Simulation summary

We ran r2SCAN meta-GGA on Cd2V2O7 in C2/m (at 300 K) and found that its frequency ω at which the normalized cumulative κL reaches 50% is 53 cm^-1 and its frequency ω at which the normalized cumulative κL reaches 90% is 252 cm^-1. We ran DSH on Al substituting for C (site 3 of 4) in AgC4NH3I in P-1 (1 in 16) (remark: doubtful) and found that its calculated widest band gap in the vicinity of the Fermi level is 2.591 eV. Experiment gives undoped AgC4NH3I (P-1) an optical gap of 2.92 eV (powder, diffuse reflectance). We ran SG4 on Ga5P4Sb in R3m (remark: without LO-TO splitting) and found that its top zone-centre optical mode is 369 cm^-1. We ran r2SCAN meta-GGA on NiP8Ru3 in P2/m and found that its σ_abs/V for a small spherical nanoparticle in water at λ = 400–700 nm is 5.7 μm²/μm³ and its σ_abs/V for a small spherical nanoparticle in water at λ = 700–1350 nm is 3.0 μm²/μm³. We ran r2SCAN meta-GGA on Cl2F4KTa in P42/mcm and found that its magnitude of CQ(Ta) is 2995 MHz, its highest-frequency Ta NQR line is 641 MHz, its principal EFG component Vzz at the Cl site is 9.24 ×10²¹ V/m², its electric field gradient asymmetry η at the chlorine nucleus is 0.26, its magnitude of CQ(Cl) is 18.3 MHz and its highest-frequency Cl NQR line is 9.23 MHz. We ran r²SCAN with spin–orbit coupling on half-Heusler BiCoZr (remark: The undoped crystal's own electrons and holes change the coefficient by 10 μV/K or more up to 10¹⁹ per cm³ at 900 K, and the second set's often at heavier doping and lower temperature too. Those values hang on the gap, and on giving electrons and holes the same relaxation time. HSE06 gives these bands a gap of 1.24 eV) and found that its ni at 600 K is 1.4e+16 per cm³ and its ni at 900 K is 9.6e+17 per cm³. We ran r²SCAN+rVV10 on AmBa2S6 in P42/nmc and found that its principal EFG component Vzz at the Ba site is 6.14 ×10²¹ V/m², its electric field gradient asymmetry η at the barium nucleus is 0.18, its magnitude of CQ(Ba) is 35.0 MHz and its highest-frequency Ba NQR line is 17.6 MHz. When B2BaHfO6 in R-3 is calculated with r²SCAN shifted to the HSE06 gap, the refractive index perpendicular to the c axis at 589 nm is 1.80 and the real part of the refractive index for E ∥ c at 589 nm is 1.72. We ran r2SCAN meta-GGA on Rh2ZnIn in Fm-3m (remark: metallic, and in good metals electrons carry most of the heat) and found that its Pugh's ratio B/G is 2.40, its longitudinal sound velocity vL is 5.14 km/s, its shear wave velocity is 2.66 km/s, its mean sound speed is 2.98 km/s, its Debye temperature is 360 K and its glass limit of κ_lat is 0.96 W/(m K). We ran HSE06 hybrid DFT on BiO14Pb4Y3 in R-3m and found that its calculated minimum vertical gap between the valence and conduction bands is 2.61 eV, its calculated band gap with SOC is 2.46 eV and its calculated smallest direct gap including spin–orbit coupling (SOC) is 2.58 eV. When LiNaTe(100) in P4/nmm (11.2 Å thin film) is calculated with r2SCAN meta-GGA, the calculated direct band gap is 2.435 eV. We ran r²SCAN+U+rVV10 on F12MnMo2(011) in P-1 (terminated by F over F and F) and found that its local moment on the molybdenum atoms nearest the surface is 0.51 μ_B and its local moment on the manganese atoms nearest the surface is 4.14 μ_B. When antiperovskite AlCDy3 is calculated with r2SCAN meta-GGA, the Dy 5d PDOS at EF (states/eV/Dy atom) is 0.14, the Al 3p PDOS at EF (states/eV/Al atom) is 0.099 and the C 2p PDOS at EF (states/eV/C atom) is 0.052. We ran r2SCAN meta-GGA on Ga4GeMg5 in P4/mmm and found that its ΔHf is -0.1 eV per atom. When Pd3Rh3Zr2 in Pmmm is calculated with r2SCAN meta-GGA, the shear modulus is 95 GPa and the Young's modulus (Y) is 247 GPa. We ran r2SCAN meta-GGA on CdPb4S5(001) in I4/m (11.7 Å thin film) and found that its conduction band minimum below the vacuum level is 2.8 eV.